Calculated properties

DFT (r2SCAN) run on ScTiIrO6 in P-31c finished: energy above the hull (EAH) = 74 meV atom⁻¹, E_coh per atom = 6.08 eV/atom, mass density = 6.30 g cm⁻³, formation energy with SOC = -2.445 eV/atom
DFT (r2SCAN) run on Cs₂TlBiF₆ in Fm-3m finished: energy above the hull (EAH) = 26 meV atom⁻¹, E_coh per atom = 3.70 eV/atom, mass density = 5.61 g cm⁻³, formation energy with SOC = -2.528 eV/atom
r2SCAN+rVV10 run on PbSeCl in C2/m finished: energy above the hull (EAH) = 57 meV atom⁻¹, E_coh per atom = 3.27 eV/atom, mass density = 6.04 g cm⁻³, formation energy with SOC = -0.815 eV/atom
DFT (r2SCAN) run on double perovskite strontium copper tungstate finished: energy above the hull (EAH) = 24 meV atom⁻¹, E_coh per atom = 5.76 eV/atom, mass density = 6.94 g cm⁻³, formation energy with SOC = -2.501 eV/atom
DFT (r2SCAN) run on Cs₂PuO₄ in I4/mmm finished: energy above the hull (EAH) = 0.0 meV atom⁻¹, E_coh per atom = 4.74 eV/atom, mass density = 6.68 g cm⁻³, formation energy with SOC = -2.510 eV/atom
r2SCAN+rVV10 run on Cs₄AsF in C2/c finished: energy above the hull (EAH) = 72 meV atom⁻¹, E_coh per atom = 2.39 eV/atom, mass density = 3.94 g cm⁻³
r2SCAN+rVV10 run on Fr₂InGaI₆ in Fm-3m finished: energy above the hull (EAH) = 42 meV atom⁻¹, mass density = 5.41 g cm⁻³, formation energy with SOC = -1.028 eV/atom
r2SCAN+U run on Ba₂MnPtO₆ in P-3m1 finished: energy above the hull (EAH) = 16 meV atom⁻¹, mass density = 7.12 g cm⁻³, formation energy with SOC = -2.174 eV/atom
DFT (r2SCAN) run on Na₄SeO₅ in P-1 finished: energy above the hull (EAH) = 0.0 meV atom⁻¹, E_coh per atom = 3.59 eV/atom, mass density = 3.45 g cm⁻³
r2SCAN+rVV10 run on Cs₃PmEr₂S₆ in C2/m (remark: 4f levels left out) finished: energy above the hull (EAH) = 6 meV atom⁻¹, mass density = 5.15 g cm⁻³
DFT (r2SCAN) run on Cs4Rb3NaF8 in R-3m finished: energy above the hull (EAH) = 54 meV atom⁻¹, E_coh per atom = 3.64 eV/atom, mass density = 4.26 g cm⁻³
r2SCAN+U+rVV10 run on MnAuBr₆ in C2/m finished: energy above the hull (EAH) = 68 meV atom⁻¹, mass density = 5.06 g cm⁻³, formation energy with SOC = -0.491 eV/atom
DFT (r2SCAN) run on barium monoferrite (BaFe₂S₄) finished: energy above the hull (EAH) = 9 meV atom⁻¹, E_coh per atom = 4.48 eV/atom, mass density = 3.90 g cm⁻³
r2SCAN+rVV10 run on CsAgSeBr6 in P312 finished: energy above the hull (EAH) = 101 meV atom⁻¹, E_coh per atom = 2.32 eV/atom, mass density = 3.89 g cm⁻³
DFT (r2SCAN) run on Cu(O₂)(SeO₃) in P2₁2₁2₁ finished: energy above the hull (EAH) = 123 meV atom⁻¹, E_coh per atom = 3.42 eV/atom, mass density = 3.63 g cm⁻³
r2SCAN+rVV10 run on Cu₂HgSiTe₂Se₂ in C2 finished: energy above the hull (EAH) = 31 meV atom⁻¹, E_coh per atom = 3.25 eV/atom, mass density = 6.44 g cm⁻³, formation energy with SOC = -0.223 eV/atom
r2SCAN+rVV10 run on K3Tm2SbTe6 in C2/m (remark: 4f levels left out) finished: energy above the hull (EAH) = 1 meV atom⁻¹, mass density = 5.40 g cm⁻³, formation energy with SOC = -1.274 eV/atom
DFT (r2SCAN) run on Bi₃AsO₇ in C222₁ finished: energy above the hull (EAH) = 121 meV atom⁻¹, E_coh per atom = 3.94 eV/atom, mass density = 8.82 g cm⁻³, formation energy with SOC = -1.112 eV/atom
r2SCAN+rVV10 run on TlPaSe₃ in R-3 finished: energy above the hull (EAH) = 12 meV atom⁻¹, E_coh per atom = 4.66 eV/atom, mass density = 6.88 g cm⁻³, formation energy with SOC = -1.182 eV/atom
DFT (r2SCAN) run on BaSrPbO₄ in Cmcm finished: energy above the hull (EAH) = 54 meV atom⁻¹, E_coh per atom = 4.76 eV/atom, mass density = 6.92 g cm⁻³, formation energy with SOC = -2.156 eV/atom
r2SCAN+U+rVV10 run on NaFe2(SO3)2(OH)·H2O in P-1 (remark: One compound that might be among its lowest competing phases, Fe7S8 (from the Materials Project, space group P3_121, with 45 atoms in its primitive cell), went uncalculated, so the energy above the hull may be too low) finished: energy above the hull (EAH) = 73 meV atom⁻¹
r2SCAN+rVV10 run on Ba5Al2S8 in Cmce finished: energy above the hull (EAH) = 0.0 meV atom⁻¹, E_coh per atom = 5.04 eV/atom, mass density = 4.13 g cm⁻³
DFT (r2SCAN) run on CaSn₂O₅ in P-1 finished: energy above the hull (EAH) = 68 meV atom⁻¹, E_coh per atom = 5.05 eV/atom, mass density = 5.66 g cm⁻³, formation energy with SOC = -2.189 eV/atom
r2SCAN+rVV10 run on Rb₂PtAs₂S₆ in P-3 finished: energy above the hull (EAH) = 8 meV atom⁻¹, E_coh per atom = 3.62 eV/atom, mass density = 4.32 g cm⁻³, formation energy with SOC = -0.684 eV/atom
r2SCAN+rVV10 run on Tl₂YInCl₆ in R3 finished: energy above the hull (EAH) = 60 meV atom⁻¹, E_coh per atom = 3.71 eV/atom, mass density = 4.51 g cm⁻³, formation energy with SOC = -1.713 eV/atom
r2SCAN+rVV10 run on Na₄Sm₃BiSe₈ in R-3m (remark: 4f levels left out) finished: energy above the hull (EAH) = 2 meV atom⁻¹, mass density = 5.48 g cm⁻³, formation energy with SOC = -1.675 eV/atom
DFT (r2SCAN) run on Sr₂CuInO₃S in P4/nmm finished: energy above the hull (EAH) = 68 meV atom⁻¹, E_coh per atom = 4.72 eV/atom, mass density = 5.55 g cm⁻³
r2SCAN+U run on Fe4O3F5 in P-1 finished: energy above the hull (EAH) = 34 meV atom⁻¹, mass density = 4.49 g cm⁻³
r2SCAN+rVV10 run on Na₂FeSnS₄ in I-4 finished: energy above the hull (EAH) = 58 meV atom⁻¹, E_coh per atom = 3.74 eV/atom, mass density = 2.99 g cm⁻³, formation energy with SOC = -0.863 eV/atom
DFT (r2SCAN) run on RbTlF4 in Pbcm finished: energy above the hull (EAH) = 0.0 meV atom⁻¹, E_coh per atom = 3.46 eV/atom, mass density = 5.58 g cm⁻³, formation energy with SOC = -2.377 eV/atom; vs experimental value: RbTlF4 (Pca21): density 5.77 g/cm³ (measured density)
DFT (r2SCAN) run on Na3CuF7 in Cm finished: energy above the hull (EAH) = 73 meV atom⁻¹, E_coh per atom = 3.44 eV/atom, mass density = 3.18 g cm⁻³
r2SCAN+U run on Na2CaMnAl2(PO4)2(OH)2F4 in P-1 finished: energy above the hull (EAH) = 0.0 meV atom⁻¹, mass density = 3.28 g cm⁻³